In experiments on Lu (P63/mmc), the volume is 29.50 Å³/atom (diffraction).
Q: What does HSE06 hybrid DFT give for hcp lutecium?
A: The average volume per atom is 30.6 Å³ per atom.

Task: estimate the r2SCAN meta-GGA result for Y2RuB6 (Pbam).
Answer: average volume per atom 10.7 Å³ per atom